DFT results

| compound | space group | system | expt. | functional | remark | result |
|---|---|---|---|---|---|---|
| lanthanum gallium aluminum oxide (La2GaAlO6) | R-3 | temperature: 300 | - | DFT-r2SCAN | - | lattice thermal conductivity in its best direction at 300 K by the Boltzmann equation in r2SCAN 5.62 W/(m K); mean lattice thermal conductivity with one isotope of each element at 300 K by the Boltzmann equation in r2SCAN 4.84 W/(m K); share of the heat-carrying phonons' scattering that is by four-phonon collisions at 300 K by the Boltzmann equation in r2SCAN 13.0 %; free path beyond which half of the heat is carried at 300 K by the Boltzmann equation in r2SCAN 5.6 nm; lattice thermal conductivity along a at 300 K by the Boltzmann equation in r2SCAN 4.44 W/(m K); lattice thermal conductivity along b at 300 K by the Boltzmann equation in r2SCAN 4.44 W/(m K) |
| antifluorite dicalcium silicide | - | - | - | DFT-r2SCAN | - | lattice thermal conductivity in its best direction at 300 K by the Boltzmann equation in r2SCAN 8.94 W/(m K) |
| thallium gallium telluride (TlGa13Te20) | R3 | temperature: 300 | - | r2SCAN+rVV10 | - | lattice thermal conductivity in its best direction at 300 K by the Boltzmann equation in r2SCAN 0.83 W/(m K); mean lattice thermal conductivity with one isotope of each element at 300 K by the Boltzmann equation in r2SCAN 0.60 W/(m K); share of the heat-carrying phonons' scattering that is by four-phonon collisions at 300 K by the Boltzmann equation in r2SCAN 15.2 %; free path beyond which half of the heat is carried at 300 K by the Boltzmann equation in r2SCAN 53.1 nm; lattice thermal conductivity along a at 300 K by the Boltzmann equation in r2SCAN 0.49 W/(m K); lattice thermal conductivity along b at 300 K by the Boltzmann equation in r2SCAN 0.49 W/(m K) |
| hafnium diselenide | P-3m1 | temperature: 300 | - | r2SCAN+rVV10 | - | lattice thermal conductivity in its best direction at 300 K by the Boltzmann equation in r2SCAN 11.40 W/(m K); mean lattice thermal conductivity with one isotope of each element at 300 K by the Boltzmann equation in r2SCAN 8.41 W/(m K); share of the heat-carrying phonons' scattering that is by four-phonon collisions at 300 K by the Boltzmann equation in r2SCAN 6.2 %; free path beyond which half of the heat is carried at 300 K by the Boltzmann equation in r2SCAN 69.4 nm; lattice thermal conductivity along a at 300 K by the Boltzmann equation in r2SCAN 11.40 W/(m K); lattice thermal conductivity along b at 300 K by the Boltzmann equation in r2SCAN 11.40 W/(m K) |
| Ruddlesden–Popper Sr3Ti2O7 | I4/mmm | - | - | DFT-r2SCAN | - | lattice thermal conductivity in its best direction at 300 K by the Boltzmann equation in r2SCAN 5.83 W/(m K) |
| molybdenite (molybdenum disulphide) | P63/mmc | temperature: 300 | thermal conductivity = 52 W/(m K) (in the basal plane, 298 K, few-layer, laser-power-dependent Raman) | r2SCAN+rVV10 | - | lattice thermal conductivity in its best direction at 300 K by the Boltzmann equation in r2SCAN 98.85 W/(m K); mean lattice thermal conductivity with one isotope of each element at 300 K by the Boltzmann equation in r2SCAN 80.70 W/(m K); share of the heat-carrying phonons' scattering that is by four-phonon collisions at 300 K by the Boltzmann equation in r2SCAN 2.7 %; free path beyond which half of the heat is carried at 300 K by the Boltzmann equation in r2SCAN 156.5 nm; lattice thermal conductivity along a at 300 K by the Boltzmann equation in r2SCAN 98.85 W/(m K); lattice thermal conductivity along b at 300 K by the Boltzmann equation in r2SCAN 98.85 W/(m K) |
| thallium neodymium telluride (TlNdTe2) | R-3m | temperature: 300 | - | r2SCAN+rVV10 | - | lattice thermal conductivity in its best direction at 300 K by the Boltzmann equation in r2SCAN 1.33 W/(m K); mean lattice thermal conductivity with one isotope of each element at 300 K by the Boltzmann equation in r2SCAN 1.28 W/(m K); share of the heat-carrying phonons' scattering that is by four-phonon collisions in r2SCAN with dispersion forces at 300 K 16 %; free path beyond which half of the heat is carried at 300 K by the Boltzmann equation in r2SCAN 17.1 nm; lattice thermal conductivity along a at 300 K by the Boltzmann equation in r2SCAN 1.33 W/(m K); lattice thermal conductivity along b at 300 K by the Boltzmann equation in r2SCAN 1.33 W/(m K) |
| triclinic zinc molybdate | - | temperature: 300 | - | DFT-r2SCAN | - | lattice thermal conductivity in its best direction at 300 K by the Boltzmann equation in r2SCAN 1.37 W/(m K); mean lattice thermal conductivity with one isotope of each element at 300 K by the Boltzmann equation in r2SCAN 1.28 W/(m K); share of the heat-carrying phonons' scattering that is by four-phonon collisions at 300 K by the Boltzmann equation in r2SCAN 26.2 %; free path beyond which half of the heat is carried at 300 K by the Boltzmann equation in r2SCAN 13.4 nm; lattice thermal conductivity along a at 300 K by the Boltzmann equation in r2SCAN 1.33 W/(m K); lattice thermal conductivity along b at 300 K by the Boltzmann equation in r2SCAN 1.29 W/(m K) |
| tantalum osmium antimonide (TaOsSb) | F-43m | - | - | DFT-r2SCAN | - | lattice thermal conductivity in its best direction at 300 K by the Boltzmann equation in r2SCAN 26.13 W/(m K) |
| HZO | Cmmm | temperature: 300, grain: 20 | - | DFT-r2SCAN | - | lattice thermal conductivity in its best direction at 300 K by the Boltzmann equation in r2SCAN 27.52 W/(m K); mean lattice thermal conductivity with one isotope of each element at 300 K by the Boltzmann equation in r2SCAN 20.05 W/(m K); share of the heat-carrying phonons' scattering that is by four-phonon collisions at 300 K by the Boltzmann equation in r2SCAN 6.0 %; free path beyond which half of the heat is carried at 300 K by the Boltzmann equation in r2SCAN 35.2 nm; lattice thermal conductivity along a at 300 K by the Boltzmann equation in r2SCAN 15.19 W/(m K); lattice thermal conductivity along b at 300 K by the Boltzmann equation in r2SCAN 16.86 W/(m K) |
| 1T-tin diselenide | - | temperature: 300 | thermal conductivity = 6.9 W/(m K) (single crystal, in the basal plane, 300 K, laser flash) | r2SCAN+rVV10 | - | lattice thermal conductivity in its best direction at 300 K by the Boltzmann equation in r2SCAN 9.73 W/(m K); mean lattice thermal conductivity with one isotope of each element at 300 K by the Boltzmann equation in r2SCAN 7.12 W/(m K); share of the heat-carrying phonons' scattering that is by four-phonon collisions at 300 K by the Boltzmann equation in r2SCAN 4.9 %; free path beyond which half of the heat is carried at 300 K by the Boltzmann equation in r2SCAN 31.7 nm; lattice thermal conductivity along a at 300 K by the Boltzmann equation in r2SCAN 9.73 W/(m K); lattice thermal conductivity along b at 300 K by the Boltzmann equation in r2SCAN 9.73 W/(m K) |
| ScSbS3 | Pnma | temperature: 300 | - | r2SCAN+rVV10 | - | lattice thermal conductivity in its best direction at 300 K by the Boltzmann equation in r2SCAN 5.31 W/(m K); mean lattice thermal conductivity with one isotope of each element at 300 K by the Boltzmann equation in r2SCAN 2.67 W/(m K); share of the heat-carrying phonons' scattering that is by four-phonon collisions at 300 K by the Boltzmann equation in r2SCAN 9.8 %; free path beyond which half of the heat is carried at 300 K by the Boltzmann equation in r2SCAN 13.9 nm; lattice thermal conductivity along a at 300 K by the Boltzmann equation in r2SCAN 1.52 W/(m K); lattice thermal conductivity along b at 300 K by the Boltzmann equation in r2SCAN 5.31 W/(m K) |
| BiSbTe3 | R3m | temperature: 300 | BiSbTe3 (R-3m): thermal conductivity = 0.6 W/(m K) (single crystal, in the basal plane, 298 K, lattice part, p-type) | r2SCAN+rVV10 | - | lattice thermal conductivity in its best direction at 300 K by the Boltzmann equation in r2SCAN 1.81 W/(m K); mean lattice thermal conductivity with one isotope of each element at 300 K by the Boltzmann equation in r2SCAN 1.43 W/(m K); share of the heat-carrying phonons' scattering that is by four-phonon collisions at 300 K by the Boltzmann equation in r2SCAN 8.0 %; free path beyond which half of the heat is carried at 300 K by the Boltzmann equation in r2SCAN 20.6 nm; lattice thermal conductivity along a at 300 K by the Boltzmann equation in r2SCAN 1.81 W/(m K); lattice thermal conductivity along b at 300 K by the Boltzmann equation in r2SCAN 1.81 W/(m K) |
| Al2Si2O7 | C2/c | temperature: 300 | - | DFT-r2SCAN | - | lattice thermal conductivity in its best direction at 300 K by the Boltzmann equation in r2SCAN 24.00 W/(m K); mean lattice thermal conductivity with one isotope of each element at 300 K by the Boltzmann equation in r2SCAN 21.69 W/(m K); share of the heat-carrying phonons' scattering that is by four-phonon collisions at 300 K by the Boltzmann equation in r2SCAN 8.3 %; free path beyond which half of the heat is carried at 300 K by the Boltzmann equation in r2SCAN 132.8 nm; lattice thermal conductivity along a at 300 K by the Boltzmann equation in r2SCAN 21.01 W/(m K); lattice thermal conductivity along b at 300 K by the Boltzmann equation in r2SCAN 19.92 W/(m K) |
| MgCd3Se4 | I-42m | - | - | r2SCAN+rVV10 | - | lattice thermal conductivity in its best direction at 300 K by the Boltzmann equation in r2SCAN 4.49 W/(m K) |
| magnesium cadmium sulfide (Mg5CdS6) | C2/m | - | - | DFT-r2SCAN | - | lattice thermal conductivity in its best direction at 300 K by the Boltzmann equation in r2SCAN 4.78 W/(m K) |
| beryllium diphosphide | I41/amd | temperature: 300 | - | r2SCAN+rVV10 | without scattering by electrons | lattice thermal conductivity in its best direction at 300 K by the Boltzmann equation in r2SCAN 162.86 W/(m K); mean lattice thermal conductivity with one isotope of each element at 300 K by the Boltzmann equation in r2SCAN 138.89 W/(m K); lattice thermal conductivity along a at 300 K by the Boltzmann equation in r2SCAN 162.86 W/(m K); lattice thermal conductivity along b at 300 K by the Boltzmann equation in r2SCAN 162.86 W/(m K); lattice thermal conductivity along c at 300 K by the Boltzmann equation in r2SCAN 90.95 W/(m K) |
| yttrium copper selenide (Y2CuSe) | R-3m | temperature: 300 | - | r2SCAN+rVV10 | without scattering by electrons or spins; metallic, and in good metals electrons carry most of the heat; the lattice part leaves out scattering by electrons, so may be too high | lattice thermal conductivity in its best direction at 300 K by the Boltzmann equation in r2SCAN 6.24 W/(m K); mean lattice thermal conductivity with one isotope of each element at 300 K by the Boltzmann equation in r2SCAN 5.52 W/(m K); lattice thermal conductivity along a at 300 K by the Boltzmann equation in r2SCAN 5.11 W/(m K); lattice thermal conductivity along b at 300 K by the Boltzmann equation in r2SCAN 5.11 W/(m K); lattice thermal conductivity along c at 300 K by the Boltzmann equation in r2SCAN 6.24 W/(m K) |
| magnesium beryllium telluride (MgBe3Te4) | I-42m | temperature: 300 | - | DFT-r2SCAN | - | lattice thermal conductivity in its best direction at 300 K by the Boltzmann equation in r2SCAN 19.62 W/(m K); mean lattice thermal conductivity with one isotope of each element at 300 K by the Boltzmann equation in r2SCAN 21.82 W/(m K); share of the heat-carrying phonons' scattering that is by four-phonon collisions at 300 K by the Boltzmann equation in r2SCAN 8.2 %; free path beyond which half of the heat is carried at 300 K by the Boltzmann equation in r2SCAN 115.8 nm; lattice thermal conductivity along a at 300 K by the Boltzmann equation in r2SCAN 19.62 W/(m K); lattice thermal conductivity along b at 300 K by the Boltzmann equation in r2SCAN 19.62 W/(m K) |
| indium monotelluride | P63/mmc | - | - | r2SCAN+rVV10 | - | lattice thermal conductivity in its best direction at 300 K by the Boltzmann equation in r2SCAN 7.75 W/(m K) |
| Ag2ZnGeTe4 | I-4 | - | - | DFT-r2SCAN | - | lattice thermal conductivity in its best direction at 300 K by the Boltzmann equation in r2SCAN 1.41 W/(m K) |
| Zn2GeS4 | I-42m | - | - | DFT-r2SCAN | - | lattice thermal conductivity in its best direction at 300 K by the Boltzmann equation in r2SCAN 16.82 W/(m K) |
| magnesium metaphosphate | C2/c | - | - | DFT-r2SCAN | - | lattice thermal conductivity in its best direction at 300 K by the Boltzmann equation in r2SCAN 13.27 W/(m K); rise in the lattice thermal conductivity in r2SCAN at 300 K with one isotope of each element 0.49 % |
| Cu2CdSiTeS3 | Pmn21 | temperature: 300 | - | DFT-r2SCAN | - | lattice thermal conductivity in its best direction at 300 K by the Boltzmann equation in r2SCAN 3.61 W/(m K); mean lattice thermal conductivity with one isotope of each element at 300 K by the Boltzmann equation in r2SCAN 3.24 W/(m K); share of the heat-carrying phonons' scattering that is by four-phonon collisions at 300 K by the Boltzmann equation in r2SCAN 14.7 %; free path beyond which half of the heat is carried at 300 K by the Boltzmann equation in r2SCAN 136.0 nm; lattice thermal conductivity along a at 300 K by the Boltzmann equation in r2SCAN 3.39 W/(m K); lattice thermal conductivity along b at 300 K by the Boltzmann equation in r2SCAN 2.62 W/(m K) |